* ScCuSi2 (Cmcm, #63): DFT (r2SCAN) lightness (L*) 80, CIELAB a* -3, yellowness (b*) 3, CIELAB chroma 4
* a-(Al2O3)0.562(TiO2)0.297(MgO)0.141: r2SCAN with HSE06's shift (remark: a learned potential made the glass) calculated optical band gap (Tauc) 4.369 eV, n(633 nm) 1.841
* Hf2ZrRu3Co3Al3 (Imm2, #44): PET-OMat-S (machine-learned potential) isotropic shear modulus μ (Hill approximation) 91.49 GPa, modulus of elasticity (Hill average) 235.2 GPa, maximum zone-centre phonon frequency ω_max of the modelled cell 314.8 cm⁻¹, energy relative to the composition-weighted average of HfRuCoAl and ZrRuCoAl in their F-43m forms 0.213 meV per atom, Poisson's ratio from the Hill-averaged bulk and shear moduli 0.286, polycrystalline longitudinal sound velocity 5.643 km s⁻¹
* PdInSn (F-43m): DFT (r2SCAN) bulk modulus B0 89 GPa
* SnGe2S6 (C2/c, #15): r2SCAN+rVV10 Sn-site Vzz -4.44 ×10²¹ V/m², tin electric field gradient (EFG) asymmetry parameter 0.72, Ge-site Vzz 3.00 ×10²¹ V/m², germanium electric field gradient (EFG) asymmetry parameter 0.92, modulus of the germanium nuclear quadrupole coupling e²Qq/h 14.2 MHz, max. NQR freq. (Ge) 2.20 MHz
* Ag5In (Cmmm, #65): DFT (r2SCAN) reflectance at 450 nm 69 %, reflectance at 550 nm 80 %, reflectance at 633 nm 88 %, reflectance at 650 nm 89 %
* CaBe2Ge2-type NdNi2As2: DFT (r2SCAN) lightness (L*) 76, CIELAB a* -2, yellowness (b*) 1, CIELAB chroma 2
* Ag2Al2Te3Se (C2, #5): r2SCAN + spin-orbit coupling intrinsic S at 900 K -609 μV/K
* alpha-NiMoO4 (C2/m, #12): r2SCAN+DMFT at 600 K with no U on the anions E(α = 5 μm⁻¹) in DMFT (insulator) 3.1 eV, fraction of incident solar energy absorbed by the 200 nm insulating layer in DMFT 4 %, DMFT absorption coefficient at 633 nm 0.0 per μm, reflectivity at 633 nm (DMFT) 17 %, paramagnetic band gap in the DMFT optical calculation 3.0 eV; vs experimental value: optical gap = 2.81 eV (powder, UV-Vis diffuse reflectance)
* cubic BaCl2 (Fm-3m): r2SCAN+rVV10 E(VB) − E(VB−1) 0.14 eV
* gamma-TiAl (P4/mmm), +1.2% shear strain between [001] and [110]: PET-OMAD-S (machine-learned potential) E_strained − E_unstrained 0.776 meV per atom, σ_shear 1.309 GPa
* PdAuAl (P-62m, #189): DFT (r2SCAN) unscreened plasma frequency 5.23 eV, RMS Fermi velocity 9.44 ×10⁵ m/s, λ × ρ0 17.5 ×10⁻¹⁶ Ω m², lowest plasma frequency ωp 5.04 eV, plasma frequency along the direction where it is highest 5.58 eV, ρλ product along the best axis 14.8 ×10⁻¹⁶ Ω m²
* Nb4Li3 (P6/mmm): PET-OMat-S (machine-learned potential) (remark: doubtful: the cell is unstable against strain in DFT) C11 127.3 GPa, C12 125.0 GPa, C13 35.64 GPa, C33 104.6 GPa, C44 -14.98 GPa
* Os2Si3 (Pbcn, #60): PET-OMat (a learned potential that was trained on PBE), at its own relaxed structure and not DFT's average volume per atom 14.3 Å³ per atom; vs experimental value: volume = 13.74 Å³/atom (diffraction)
* AgPt2S4 (P2/m): DFT (r2SCAN) closest Pt–S contact distance 2.32 angstrom, closest Ag–S contact distance 2.51 angstrom
* Sc2ZrN3 (Immm): DFT (r2SCAN) (remark: metallic, and in good metals electrons carry most of the heat) Wiedemann–Franz electronic thermal conductivity at 300 K 66 W/mK, B/G 1.31, longitudinal acoustic velocity 9.34 km s⁻¹, transverse acoustic velocity 5.74 km s⁻¹, mean sound velocity vm 6.34 km s⁻¹, Debye temperature θD 834 K, glass limit of κ_lat 2.3 W/mK